Benchmark for Mg3Sb2 (P-3m1)

Longitudinal speed of sound: calculated: PET-OMAD-S (machine-learned potential) 4.165 km/s; SevenNet-l3i5+D3(BJ) (machine-learned potential) 4.019 km/s; r2SCAN+rVV10 4.3 km/s; PBEsol 4.178 km/s; PET-OMat-S+D3(BJ) (machine-learned potential) 4.223 km/s; LAK 4.019 km/s; PBE 4.049 km/s; r2SCAN+D3(BJ) 4.332 km/s; PBEsol+SOC 4.111 km/s; LDA 4.265 km/s; SevenNet-0 (machine-learned potential) 3.927 km/s; BLYP+D3(BJ) 4.375 km/s; PET-OMat-S (machine-learned potential) 3.939 km/s; r²SCAN 4.223 km/s | lab: 3.794 km/s (polycrystal, resonant ultrasound spectroscopy); 3.79 km/s
Transverse speed of sound: calculated: SevenNet-l3i5+D3(BJ) (machine-learned potential) 1.875 km/s; r2SCAN+D3(BJ) 2.28 km/s; PET-OMat-S (machine-learned potential) 1.913 km/s; LDA 2.228 km/s; r2SCAN+rVV10 2.26 km/s; PBEsol 2.175 km/s; PET-OMat-S+D3(BJ) (machine-learned potential) 2.152 km/s; BLYP+D3(BJ) 2.365 km/s; LAK 1.966 km/s; PET-OMAD-S (machine-learned potential) 2.169 km/s; r²SCAN 2.183 km/s; PBE 2.054 km/s; SevenNet-0 (machine-learned potential) 1.962 km/s; PBEsol+SOC 2.107 km/s | lab: 1.98 km/s; 1.984 km/s (polycrystal, resonant ultrasound spectroscopy)
Entropy at 300 K: calculated: PBEsol 185.6 J/(K mol Mg3Sb2); PET-OMAD-S (machine-learned potential) 185.6 J/(K mol Mg3Sb2) | lab: 31.15 cal/(mol K) (standard entropy, α, 298 K); 136.6 J/(mol K) (standard entropy, hexagonal, 298 K); 136.7 J/(mol K) (standard entropy, 298 K)
Young's modulus: calculated: LDA 54.06 GPa; PBE 43.87 GPa; SevenNet-0 (machine-learned potential) 40.43 GPa; r2SCAN+rVV10 54 GPa; PET-OMAD-S (machine-learned potential) 50.55 GPa; PET-OMat-S+D3(BJ) (machine-learned potential) 51.04 GPa; PBEsol+SOC 47.89 GPa; BLYP+D3(BJ) 60.88 GPa; PBEsol 50.6 GPa; PET-OMat-S (machine-learned potential) 38.99 GPa; LAK 40.61 GPa; r²SCAN 51 GPa; r2SCAN+D3(BJ) 55.86 GPa; SevenNet-l3i5+D3(BJ) (machine-learned potential) 39.45 GPa | lab: 41 GPa (approximate value)
Heat capacity at 300 K: calculated: PET-OMAD-S (machine-learned potential) 122.2 J/(K mol Mg3Sb2); PBEsol 121.2 J/(K mol Mg3Sb2) | lab: 29.862 cal/(mol K) (heat capacity, α, 298 K)
Density: calculated: optB86b-vdW 4.02 g/cm³; HSE06 4.02 g/cm³; PBE 3.95 g/cm³; r2SCANh 4.03 g/cm³; PBEsol 4.071 g/cm³; r2SCAN+rVV10 4.05 g/cm³; r²SCAN 4.016 g/cm³; HSEsol 4.11 g/cm³ | lab: 4.088 g/cm³ (α); 3.99 g/cm³; 4.01 g/cm³ (α, calculated from X-ray cell)
Bulk modulus: calculated: SevenNet-0 (machine-learned potential) 40.54 GPa; PBEsol 45.42 GPa; r2SCAN+rVV10 47 GPa; PBE 42.13 GPa; PET-OMat-S (machine-learned potential) 42.13 GPa; PET-OMAD-S (machine-learned potential) 45.28 GPa; r2SCAN+D3(BJ) 48.59 GPa; r²SCAN 46 GPa; PET-OMat-S+D3(BJ) (machine-learned potential) 48.52 GPa; SevenNet-l3i5+D3(BJ) (machine-learned potential) 47.28 GPa; LDA 47.6 GPa; BLYP+D3(BJ) 49.12 GPa; PBEsol+SOC 44.81 GPa; LAK 43.04 GPa | lab: 36.4 GPa (resonant ultrasound spectroscopy); 38 GPa (trigonal CaAl2Si2-type, 300 K, equation of state fit to powder XRD)
Thermal expansion at 300 K: calculated: PBEsol 17.29 10⁻⁶/K; PET-OMAD-S (machine-learned potential) 20.06 10⁻⁶/K | lab: 22.3 10⁻⁶/K (polycrystal, 300 to 773 K, dilatometry)
Formation energy: calculated: HSE06 -0.482 eV/atom; r²SCAN -0.496 eV/atom; r2SCAN-L -0.448 eV/atom; PBE -0.373 eV/atom; PBEsol -0.378 eV/atom; PBE0 -0.498 eV/atom; PET-MAD (a learned potential that was trained on r2SCAN), at its own relaxed structure and not DFT's -0.497 eV/atom; PET-OMat-S+D3(BJ) (machine-learned potential) -0.342 eV/atom; vdW-DF-cx -0.401 eV/atom; SevenNet-l3i5+D3(BJ) (machine-learned potential) -0.339 eV/atom; rev-vdW-DF2 -0.402 eV/atom; revPBE -0.377 eV/atom; r2SCAN+D3 -0.494 eV/atom; PET-MAD-S 1.6 (machine-learned potential) -0.497 eV/atom | lab: -68 kcal/mol, or -0.59 eV/atom (formation enthalpy); -68.1 kcal/mol, or -0.591 eV/atom (formation enthalpy)
Electron mobility at 300 K: calculated: PBEsol on HSE06 bands+SOC 365.9 cm²/(V s); AMSET without the carriers' screening of phonons (r2SCAN's bands fitted to HSE06's, with spin-orbit coupling) 201 cm²/(V s) | lab: 20 cm²/(V s) (298 K); 19 cm²/(V s) (hexagonal, 300 K)